r²SCAN gives TiP-type ZrAs in P63/mmc a resistivity ρ at 300 K of 37 micro-ohm cm. Experimentally, it has a resistivity of 393 μΩ cm (powder, 300 K, four-lead).
HSE predicts that a substitutional Br impurity at the N site (site 1 of 2) in orthorhombic ZnSiN₂ (6.25% Br) (remark: doubtful: the cells may differ in a second way, such as a distortion that only some of them made, so their differences needn't come from the stated change) has an average distance from the dopant site to its 2 nearest neighbors of 2.319 angstrom.
GW (G₀W₀@r²SCAN) gives NaNbO(SeO3)2 in Cmc21 a theoretical E_g of 4.9 eV.
r²SCAN+rVV10 predicts that ordered SnTe₀.₂Se₀.₈ in C2/m has a V_zz(Te) of -4.81 ×10²¹ V/m² and a η_Q(Te) of 0.74.
r²SCAN+rVV10 predicts that the hexagonal PtSb (101̄1)/B1 LiH (100) interface, lattice match 2 has a shortest distance across the interface of 1.62 angstrom and an interface dipole of 2.28 eV.
r²SCAN predicts that AgZn₂In in Cm has a width of the hyperbolic region of 0.00 eV and a mean imaginary part of the interband dielectric function from 800 to 2500 nm of 39.
HSE predicts that a Mg vacancy defect in MgAl₂TiO₆ in R3 has a (-1/-2) double acceptor level above the valence band of 1.52 eV and a (-1/-2) double acceptor level below the conduction band of 3.72 eV.
r²SCAN predicts that RbSc₂Cl₇ in Cmmm has a lowest q = 0 optical phonon frequency ν_opt (minus sign if imaginary) of 44.25 1/cm, an average high-frequency dielectric constant of 3.449 and a directionally averaged long-wavelength refractive index of 1.857.
r²SCAN predicts that CaNiSn₂ in Cmcm has an ε_1 at 633 nm of 1.2 and an imaginary part of the dielectric function at 633 nm of 19.
r²SCAN predicts that NaLiTlF₅ in C2/c has an average partial charge on sodium by Bader partitioning of 0.92 e, an average partial charge on lithium by Bader partitioning of 0.91 e, an average partial charge on thallium by Bader partitioning of 1.94 e and an average partial charge on fluorine by Bader partitioning of -0.75 e.
DFT-LDA gives BeMg₂Te₃ in Cmc2₁ a ΔE_f of -0.7 eV per atom.
r²SCAN+U shifted to the HSE06 gap gives RbFeOsO6 in P312 a theoretical E_onset − E_g of 0.07 eV, a photon energy hν at the 10 per micron onset of direct absorption of 2.12 eV, an α at 589 nm (direct transitions only) of 9.1 per μm and a η_max of an ideal 0.5 μm thick solar cell (direct transitions only) of 26.6 %.
r²SCAN gives TiNbRu2 in Fm-3m a ΔE_f of -0.5 eV per atom.
r²SCAN predicts that Ca₂La₂Rh₃ in R3̄m has a V_zz(Ca) of -2.19 ×10²¹ V/m², a η_Q(Ca) of 0.00, a magnitude of the Ca quadrupole coupling constant of 2.16 MHz, a maximum calcium nuclear quadrupole resonance (NQR) frequency of 0.464 MHz, a V_zz(La) of 4.60 ×10²¹ V/m² and a η_Q(La) of 0.00.
r²SCAN predicts that NbIr₆Zn₅ in Cmmm has a Nb 4d PDOS at E_F (states/eV/Nb atom) of 0.35, an Ir 5d PDOS at E_F (states/eV/Ir atom) of 0.40 and a Zn 3d PDOS at E_F (states/eV/Zn atom) of 0.022.
r²SCAN+SOC gives V6MnFe in P4/mmm a magnetic anisotropy constant K of 0.0076 MJ/m³, a magnetocrystalline anisotropy energy of 0.0006 meV per magnetic atom and a magnetic polarization J (spin only) of 0.25 T.
DD-RSH-CAM gives Pb4S3Se in P-1 (remark: doubtful: the k-mesh, or the interpolation on it, may be too coarse) a theoretical largest energy gap near the Fermi level of 0.573 eV and a theoretical E_gap (HOMO-LUMO) of 0.573 eV.
r²SCAN+U+rVV10 gives C₁₀H₂₀MnO₁₂ in P1̄ a ΔE_f of -0.8 eV per atom.
r²SCAN+rVV10 with HSE06 band edges gives F vacancy in BaTe2F10 in C2/c (site 8f at 0.17 0.1 0.46, in the growth that favours it most) (remark: further charges may be stable) a defect formation energy of the +1 charge state for E_F at the valence band edge of -2.28 eV, a defect formation energy of the 0 charge state for E_F at the valence band edge of 1.60 eV and a defect formation energy of the -1 charge state for E_F at the valence band edge of 5.49 eV.
r²SCAN+rVV10 predicts that K (110)/Ti-terminated Mn5Si3-type Ti₅Si₃ (101̄1) has an interfacial work of separation of 0.92 J/m², a W_adh (upper limit 2 × metal surface energy) of 0.26 J/m², a contact angle θ of 0 ° and an interfacial separation of 2.31 angstrom.
r²SCAN+rVV10 predicts that Sr₃BiN in Pm3̄m (at 300 K) has a median mean free path of heat carriers of 7.3 nm, a median heat-carrier speed of 1.9 km s⁻¹ and a median lifetime of the phonons responsible for heat conduction of 4.8 ps.
r²SCAN+rVV10 gives MnP2S8 in P-1 a V_zz(Mn) of 2.89 ×10²¹ V/m², a η_Q(Mn) of 0.41, a magnitude of the Mn quadrupole coupling constant of 23.0 MHz, a maximum manganese nuclear quadrupole resonance (NQR) frequency of 6.70 MHz, a V_zz(P) of 2.50 ×10²¹ V/m² and a η_Q(P) of 0.49.
r²SCAN gives YInV₂O₈ in I4̄ (remark: doubtful) an electron band mass of 2.30 m_e.
r²SCAN predicts that Li₂GeSiS₄ in Pmn2₁ has a V_zz(Li) of -0.07 ×10²¹ V/m², a η_Q(Li) of 0.88, a magnitude of the Li quadrupole coupling constant of 0.068 MHz, a maximum lithium nuclear quadrupole resonance (NQR) frequency of 0.038 MHz, a V_zz(Ge) of -9.41 ×10²¹ V/m² and a η_Q(Ge) of 0.65.
r²SCAN+rVV10 gives zircon-type ScAsO₄ a calculated density of 4.45 g/cm³, an energy relative to the most stable decomposition products of -109 meV atom⁻¹ and an atomisation energy per atom of 5.61 eV per atom.
r²SCAN+rVV10 predicts that NaSrAs in P6̄2m (at 300 K) has a third-order anharmonic force in classically sampled thermal configurations as a percent of the harmonic force of 18, a percentage share of four-phonon interactions in the scattering of heat-conducting phonons of 9 and a Wigner coherence term as a percentage of total κ_L of 5.
HSE predicts that K3Na3ScCl8 in R-3m has a theoretical direct band gap of 1.73 eV.
r²SCAN+SOC gives electrons as charge carriers in Al₈C₃N₄ in R3̄m (remark: The undoped crystal's own electrons and holes change the coefficient by 10 μV/K or more up to 10²¹ per cm³ at 300 K, up to 10²¹ at 600 K and up to 10²¹ at 900 K, and the second set's often at heavier doping and lower temperature too. Those values hang on the overlap, and on giving electrons and holes the same relaxation time. r2SCAN can close a real gap. HSE06 gives these bands no gap) a Seebeck coefficient at 900 K and a carrier concentration of 1e+18 cm⁻³ of -3 uV/K, a Seebeck coefficient at 900 K and a carrier concentration of 1e+19 cm⁻³ of -3 uV/K, a Seebeck coefficient at 900 K and a carrier concentration of 1e+20 cm⁻³ of -3 uV/K and a Seebeck coefficient at 900 K and a carrier concentration of 1e+21 cm⁻³ of -7 uV/K.
r²SCAN gives La3YAg4 in P4/mmm a minimum yttrium–silver bond distance d_min of 3.13 angstrom and a minimum lanthanum–silver bond distance d_min of 3.29 angstrom.
r²SCAN gives TmTe in P6₃/mmc a calculated density of 8.75 g/cm³, an energy relative to the most stable decomposition products of 8 meV atom⁻¹ and a Fermi-level density of states of 0.61 per eV per atom.
r²SCAN predicts that Co₆AlGe in P4/mmm has a worst-axis ρ_0λ of 11.9 ×10⁻¹⁶ Ω m² and a degree of transport spin polarisation of 91 %.
GGA-PBEsol gives Rb₂ZnSe₂ in Ibam (remark: doubtful) an orientationally averaged effective hole mass (harmonic average) of 1.512 m_e.